DFT results

According to SevenNet-l3i5 (machine-learned potential), Si4N4SO (Cm) has a shear modulus (Hill average) of 83.03 GPa, a Young's modulus (Hill average) of 206.8 GPa, a highest zone-centre vibration of the computed cell of 997.0 cm⁻¹, a Poisson's ratio (Hill average) of 0.245, a longitudinal speed of sound in a polycrystal of 9.360 km/s and a transverse speed of sound in a polycrystal of 5.437 km/s. According to HSE06, RhZnSr₃O₆ (R-3c) has a sizes of the largest moments within atomic spheres (Rh) of 0.58 μB. As measured, RhZnSr3O6 (R-3c) has an ordered moment of 0.7 μB (for Rh, by neutron diffraction, on a powder). At the GW (G0W0@r2SCAN) level, SbB₃O₆ (C2) shows a computed least direct gap of 7.13 eV, a quasiparticle weight at valence top of 0.81, a quasiparticle weight at conduction bottom of 0.84, a computed band gap with spin-orbit coupling of 6.53 eV and a computed least direct gap with spin-orbit coupling of 7.08 eV. At the r²SCAN level, TaTi₂B₄ (Immm) shows a formation energy of -0.95 eV per atom.